Computed values

Compound; Symmetry; experimental value; Functional; Result
CsTl2CuBr5; I4/mcm, No. 140; -; HSE; magnitude of the largest Cu magnetic moment within atomic spheres 0.59 μB
Na2BaCoV2O8; P-3, No. 147; Na2BaCoV2O8 (P-3m1): ordered moment 2.2 μB (for Co, 0.3 K, neutron powder diffraction); HSE; magnitude of the largest Co magnetic moment within atomic spheres 2.63 μB
TaNb2WTe8; Imm2; -; HSE; "magnitude of the largest Nb magnetic moment within atomic spheres 0.66 μB; magnitude of the largest W magnetic moment within atomic spheres 0.32 μB; magnitude of the largest Ta magnetic moment within atomic spheres 0.26 μB"
tungsten pentafluoride (WF5); C2/c, No. 15; -; HSE; magnitude of the largest W magnetic moment within atomic spheres 0.42 μB
K2MnBr6; P21/c, No. 14; -; HSE; magnitude of the largest Mn magnetic moment within atomic spheres 3.56 μB
AgNiCl2F3; C2/c; -; HSE; magnitude of the largest Ni magnetic moment within atomic spheres 1.69 μB
RbK2GeF8; P2/m, No. 10; -; HSE; magnitude of the largest F magnetic moment within atomic spheres 0.48 μB
NaMo(SO4)2; P-3, No. 147; -; HSE; magnitude of the largest Mo magnetic moment within atomic spheres 1.78 μB
NaNi(CO3)2; R-3, No. 148; -; HSE; magnitude of the largest Ni magnetic moment within atomic spheres 1.54 μB
Ba2NiRuO6; P63/mmc, No. 194; -; HSE; "magnitude of the largest Ru magnetic moment within atomic spheres 1.49 μB; magnitude of the largest Ni magnetic moment within atomic spheres 1.43 μB; magnitude of the largest O magnetic moment within atomic spheres 0.28 μB"
Y7PtBr12; R-3; -; HSE; magnitude of the largest Y magnetic moment within atomic spheres 0.31 μB
BaCu(PO4)Cl; P212121, No. 19; -; HSE; magnitude of the largest Cu magnetic moment within atomic spheres 0.76 μB
YbV4O8; P21/c, No. 14; -; HSE; "magnitude of the largest V magnetic moment within atomic spheres 1.52 μB; magnitude of the largest Yb magnetic moment within atomic spheres 0.98 μB"
UVCl6; C2/m, No. 12; -; HSE; "magnitude of the largest V magnetic moment within atomic spheres 2.45 μB; magnitude of the largest U magnetic moment within atomic spheres 1.90 μB"
Ga2VMoO6; C2/c, No. 15; -; HSE; "magnitude of the largest Mo magnetic moment within atomic spheres 1.75 μB; magnitude of the largest V magnetic moment within atomic spheres 1.51 μB"
Li5UO5; C2/m, No. 12; -; HSE; magnitude of the largest U magnetic moment within atomic spheres 0.85 μB
Sr2TiMoO6; Pmmm, No. 47; -; HSE; magnitude of the largest Mo magnetic moment within atomic spheres 0.90 μB
Ba3Ti2MoO9; C2/m, No. 12; -; HSE; magnitude of the largest Mo magnetic moment within atomic spheres 1.00 μB
SrPa(BO3)2; R-3, No. 148; -; HSE; magnitude of the largest Pa magnetic moment within atomic spheres 0.81 μB
Mn3Cr2Ge3O12; Ia-3d, No. 230; -; HSE; "magnitude of the largest Mn magnetic moment within atomic spheres 4.41 μB; magnitude of the largest Cr magnetic moment within atomic spheres 2.48 μB"
CrP2O7; C2; -; HSE; magnitude of the largest Cr magnetic moment within atomic spheres 1.72 μB
Ba2BiMgO6; Fm-3m, No. 225; -; HSE; magnitude of the largest O magnetic moment within atomic spheres 0.18 μB
weberite-type Na2NiInF7; Pnma, No. 62; -; HSE; magnitude of the largest Ni magnetic moment within atomic spheres 1.75 μB
YMnW2O8; P-1, No. 2; -; HSE; "magnitude of the largest Mn magnetic moment within atomic spheres 4.15 μB; magnitude of the largest W magnetic moment within atomic spheres 0.36 μB"